DFT results

MnCoGa4 (P42/mmc)
functional: r2SCAN
volume: 15.4 Å3/atom

otavite (CdCO3) (R-3c)
functional: PBEsol
volume: 11.5 Å3/atom
experiment: volume = 11.39 Å³/atom (diffraction)

In2WO4 (C2/c)
functional: PBE
volume: 28.0 Å3/atom

LiSc2AuSn2 (P-4m2)
functional: r2SCAN+rVV10
volume: 21.7 Å3/atom

Cu2Sb-type MnAlGe
functional: PBEsol
volume: 14.4 Å3/atom
experiment: volume = 15.15 Å³/atom (diffraction)

LaOsPtSi2 (I-4m2)
functional: r2SCAN+rVV10
volume: 17.7 Å3/atom

LaRu2Si2N (I4/mmm)
functional: r2SCAN
volume: 16.0 Å3/atom

SnSi5 (I-4m2)
functional: PBEsol
volume: 22.1 Å3/atom